DFT (LDA) run on α-nitrogen [Pa-3], at a pressure of 1.5 GPa (remark: doubtful: the result may owe much to the strain of another method's geometry) finished: calculated energy band gap = 6.75 eV; vs experimental value: N2 (Pa-3): optical gap 8.5 eV (film, 6 K, VUV absorption)
DFT-r2SCAN run on silver periodate (AgIO4) [I41/a] finished: calculated energy band gap = 0.45 eV; vs experimental value: band gap 1.69 eV (direct)
r2SCAN, corrected for spin-orbit coupling run on thallium tantalum sulfide (Tl4Ta2S11) [P-1] finished: calculated energy band gap = 1.65 eV
DFT-HSE06 run on lithium neptunium molybdenum oxide (LiNp2MoO8) [Cmmm] finished: calculated energy band gap = 1.16 eV
DFT-HSE06 run on In4GaN5 [R-3m], on the lattice of Sc4GaN5 finished: calculated energy band gap = 2.11 eV; vs experimental value: Ga0.2In0.8N (alloy, P63mc): band gap 0.98 eV (film, 10 K, photoluminescence)
DFT-r2SCAN run on sodium neptunium plutonium sulfide (Na3Np3PuS8) [R-3m] finished: calculated energy band gap = 0.00 eV
an optimally tuned hybrid run on rutile titanium dioxide [P42/mnm], structure from r2SCAN relaxation finished: calculated energy band gap = 3.39 eV; vs experimental value: band gap 3.0 eV (rutile)
DFT-HSE06 run on lead tin mercury sulfide (Pb2Sn2HgS5) [Cm], ordered Cm structure with 14% unlike-atom pairs finished: calculated energy band gap = 1.02 eV